tetragonal Mg<sub>2</sub>SiSn [I4/mmm]
functional: PET-MAD-S 1.6 (machine-learned potential)
lowest Γ-point phonon frequency excluding acoustic modes (imaginary reported as negative): 55.78 cm-1

NaGaMo2O8 [C2/c]
functional: r²SCAN shifted to the HSE06 gap
direct optical absorption onset E<sub>onset</sub> at 1 μm⁻¹: 5.38 eV
computed absorption onset energy minus bandgap: 0.20 eV
direct optical absorption onset E<sub>onset</sub> at 10 μm⁻¹: 5.61 eV
α<sub>direct</sub> at λ = 589 nm: 0.00 per μm
photovoltaic efficiency limit of a 0.5 μm film from direct optical transitions: 0.0 %

rhombohedral HgMnF<sub>2</sub> [R-3m]
functional: r²SCAN+U+rVV10
g(E<sub>F</sub>): 0.013 per eV per atom

monoclinic Fe<sub>7</sub>Ge<sub>3</sub> [C2/m]
functional: r²SCAN
B<sub>0</sub>: 142 GPa

glassy InSnGaO<sub>x</sub> (In:Sn:Ga = 75:15:10)
functional: r²SCAN+rVV10
remark: a learned potential made the glass
optical dielectric constant: 4.43
total static dielectric constant: 16.6

glassy Zr<sub>0.9</sub>Ti<sub>0.1</sub>O<sub>x</sub>
functional: r²SCAN+rVV10
remark: a learned potential made the glass
volumetric mass density: 5.43 g/cc

monoclinic Ca<sub>3</sub>Cu<sub>4</sub>Ga<sub>2</sub> [C2/m]
functional: r²SCAN
modulus of rigidity: 28.7 GPa
modulus of elasticity: 74.3 GPa
Poisson ratio (ν): 0.30
crystal density: 4.80 g/cc
K: 59.4 GPa
universal elastic anisotropy index: 1.8

AlTeS3 [P21/c]
functional: r²SCAN with spin–orbit coupling
spin splitting ΔE<sub>VB</sub>: 0.00 meV
linear spin-splitting coefficient for holes: 0.00 eV Å
CB spin splitting: 0.00 meV
linear spin-splitting coefficient of the conduction band: 0.00 eV Å

monoclinic Sr<sub>2</sub>MgTeO<sub>6</sub> [C2/m], Mg-on-Sr antisite defect, in the growth that favours it most
functional: r²SCAN with HSE06 band edges
defect formation energy ΔH<sub>D</sub>,q (q = +2, E<sub>F</sub> = E<sub>V</sub>): 0.97 eV
defect formation energy ΔH<sub>D</sub>,q (q = +1, E<sub>F</sub> = E<sub>V</sub>): 0.83 eV
defect formation energy ΔH<sub>D</sub>,q (q = 0, E<sub>F</sub> = E<sub>V</sub>): 1.58 eV
defect formation energy ΔH<sub>D</sub>,q (q = -1, E<sub>F</sub> = E<sub>V</sub>): 6.21 eV
defect formation energy ΔH<sub>D</sub>,q (q = -2, E<sub>F</sub> = E<sub>V</sub>): 10.47 eV

TaW4Mo [P21/m]
functional: r²SCAN
C11: 463 GPa
C12: 208 GPa
C13: 207 GPa
C22: 471 GPa
C23: 196 GPa
C33: 475 GPa

Sc2Rh3Si5 [Ibam]
functional: r²SCAN
computed E<sub>g</sub>: 0.00 eV

orthorhombic K<sub>3</sub>Cu<sub>3</sub>Th<sub>2</sub>S<sub>7</sub> [Cmcm]
functional: r²SCAN shifted to the HSE06 gap
n (E ∥ a, λ = 589 nm): 2.52
RI at 589 nm (along b): 2.28
refractive index at 589 nm for light polarized along c: 2.56

dmitryivanovite (CaAl<sub>2</sub>O<sub>4</sub>), substitutional Si impurity at the Al site, site 4e at 0.23 0.06 0.37, in the growth that favours it most
functional: r²SCAN with HSE06 band edges
remark: further charges may be stable
defect formation energy ΔH<sub>D</sub>,q (q = +1, E<sub>F</sub> = E<sub>V</sub>): -3.95 eV
defect formation energy ΔH<sub>D</sub>,q (q = -1, E<sub>F</sub> = E<sub>V</sub>): 8.35 eV

orthorhombic Na<sub>2</sub>CoS<sub>2</sub> [Ibam]
functional: r²SCAN
remark: without LO-TO splitting
highest Γ-point phonon frequency: 326 cm-1

orthorhombic Mg<sub>6</sub>Rh<sub>5</sub>Cu [Immm]
functional: r²SCAN
remark: metallic, and in good metals electrons carry most of the heat
bulk-to-shear modulus ratio: 2.00
compressional wave velocity: 5.40 km s⁻¹
shear wave velocity: 2.96 km s⁻¹
mean sound speed: 3.30 km s⁻¹
characteristic Debye temperature Θ: 401 K
minimum lattice contribution to the thermal conductivity: 1.0 W m-1 K-1

tetragonal MgTi<sub>2</sub>CoIr<sub>2</sub>Al<sub>2</sub> [P-4m2]
functional: r²SCAN
magnitude of the Co spin magnetic moment with spin-orbit coupling: 1.56 μB

Cs2PtVS4 [Fddd]
functional: r²SCAN+rVV10 shifted to the HSE06 gap
n (E ∥ a, λ = 589 nm): 3.24
RI at 589 nm (along b): 2.53
refractive index at 589 nm for light polarized along c: 2.28

1T-PtS<sub>2</sub>
functional: rVV10
volume: 19.1 Å3/atom
measured: volume = 18.26 Å³/atom (diffraction)

Ca<sub>2</sub>Sn(001)/MgTiO<sub>3</sub>(01-12)
functional: r²SCAN+rVV10 with HSE06 band edges
valence band offset E<sub>v</sub>(Ca<sub>2</sub>Sn) − E<sub>v</sub>(MgTiO<sub>3</sub>): 4.78 eV
conduction band offset E<sub>c</sub>(Ca<sub>2</sub>Sn) − E<sub>c</sub>(MgTiO<sub>3</sub>): -0.11 eV

AgZn2BO4 [I-42m]
functional: Boltzmann equation in r²SCAN
relative coherence contribution to the lattice thermal conductivity at 300 K (BTE, r2SCAN): 3.11 %
ratio of the largest to the smallest principal lattice thermal conductivity at 300 K calculated with r2SCAN: 1.4
lowest directional κ<sub>L</sub> at 300 K (r2SCAN): 5.32 W m-1 K-1
mean relative phonon linewidth at 300 K (r2SCAN): 2.0 %
direction-averaged lattice contribution to the thermal conductivity at 300 K from Boltzmann transport theory at the r2SCAN level: 6.65 W m-1 K-1

triclinic Ca<sub>2</sub>Fe(BO<sub>3</sub>)<sub>2</sub> [P-1]
functional: r²SCAN+U
C24: -9.4 GPa
C25: -7.7 GPa
C26: -17.6 GPa
C34: 1.6 GPa
C35: 10.2 GPa
C36: -3.4 GPa

Ti2Ni3PdSi2Ge2 [C2]
functional: r²SCAN
computed E<sub>g</sub>: 0.00 eV

tetragonal CdIn<sub>4</sub>Br<sub>6</sub> [P4/mnc]
functional: r²SCAN+rVV10
closest Cd–Br contact distance: 2.71 angstrom
closest In–Br contact distance: 3.17 angstrom

hexagonal Sc<sub>4</sub>SnC<sub>2</sub>Te [P-6m2]
functional: r²SCAN
unscreened free-carrier plasma energy ħω_p: 3.79 eV
lowest of the three principal unscreened plasma energies: 0.62 eV
lowest volume plasmon energy E<sub>p</sub>: 16.90 eV
interband transition threshold: 0.41 eV
solar absorptance at zero transmittance: 51 %
luminous transmittance of a 10 nm thick film: 37 %

V4CSe5 [C2/m]
functional: r²SCAN
computed E<sub>g</sub>: 0.00 eV

triclinic Mg<sub>10</sub>FeO<sub>11</sub> [P-1]
functional: r²SCAN+U
logarithmic volume derivative of the magnetic moment: 0.00
K: 168 GPa

rhombohedral K<sub>3</sub>Np<sub>3</sub>SnSe<sub>8</sub> [R-3m]
functional: r²SCAN+rVV10
magnitude of the Np spin magnetic moment with spin-orbit coupling: 3.36 μB

Li2Cu2PuS4 [C2/m]
functional: r²SCAN
electron effective mass: 5.40 m₀

D022 NbGa<sub>3</sub>, +0.8% uniaxial strain along [001]
functional: r²SCAN
avg. transverse strain ε<sub>T</sub>: -0.117 %

tetragonal CoAg<sub>2</sub>Cu [P4/mmm], on the lattice of CoPt2Cu
functional: r²SCAN
single-crystal elastic constant C44: 99.10 GPa
largest on-site spin moment: 1.986 μB

tetragonal PrIrP (001) [I4<sub>1</sub>md], half a layer of Pr termination above P
functional: r²SCAN
WF: 1.93 eV

clinobarylite (BaBe<sub>2</sub>Si<sub>2</sub>O<sub>7</sub>), Si-site vacancy, in the growth that favours it most
functional: r²SCAN with HSE06 band edges
remark: further charges may be stable
ΔH<sub>f</sub> (E<sub>F</sub> = E<sub>VBM</sub> + E<sub>g</sub>/2): 4.46 eV